DFT results

Ca3(BO3)2 [R-3c]; a hybrid's calculation of manganese's light (HSE06 ΔSCF on r2SCAN+U's structure, scaled to measurement); luminescence energy of divalent manganese 2.24 eV
Ca2LaZn2Si2O8(AsO4) [I41/acd, No. 142]; a hybrid's calculation of manganese's light (HSE06 ΔSCF on r2SCAN+U's structure, scaled to measurement); luminescence energy of divalent manganese 1.59 eV